Computed values

Within r2SCAN, Pd8PTe2 (C2/m, No. 12) is found to have a theoretical band gap of 0.00 eV. Within HSE06, AgCuSn (P-6m2, No. 187) (lattice fixed to that of AgCuGa) is found to have a theoretical band gap of 0.00 eV. Y4MgAg (P4/mmm, No. 123) was studied in LDA, where its theoretical band gap equals 0.00 eV. CsNaMgO2 (C2/c, No. 15) was studied in HSE06, where its theoretical band gap equals 4.68 eV. Be2Sn2P3Sb (C2) was studied in TASK, where its theoretical band gap equals 0.76 eV. Within r²SCAN+rVV10, sinoite (disilicon dinitride oxide) is found to have a theoretical band gap of 5.58 eV. Within HSE06, V(NH3)3F3 (P2_1/c, No. 14) is found to have a theoretical band gap of 3.56 eV. Within HSE06, LaMnSb3 (Pbcm, No. 57) is found to have a theoretical band gap of 0.00 eV. Within PBEsol, the Ti3MoRh2 (110) surface (P4/mmm, No. 123) (slab thickness = 6.6 Å) is found to have a theoretical band gap of 0.00 eV. YCuTe2 (P3m1) was studied in PBEsol, where its theoretical band gap equals 0.39 eV. Measurements on YCuTe2 (low-temperature trigonal, P-3m1) find a band gap of 0.6 eV (ceramic). Within HSE06, Sc2ZrMg (Pmm2) is found to have a theoretical band gap of 0.00 eV. Within HSE06, CrNbF6 (P-1, No. 2) is found to have a theoretical band gap of 2.47 eV. Au3InGaSb (P2_1/m, No. 11) was studied in HSEsol, where its theoretical band gap equals 0.00 eV. Within HSE06, KScHBP2O9 (P-1) is found to have a theoretical band gap of 7.11 eV. Within HSE12s, the TaCoNiSi3 (11-20) surface (R3m, No. 160) (slab thickness = 5.8 Å) is found to have a theoretical band gap of 0.00 eV. Within HSE06, CuMnFeO4 (P4_122, No. 91) is found to have a theoretical band gap of 0.72 eV.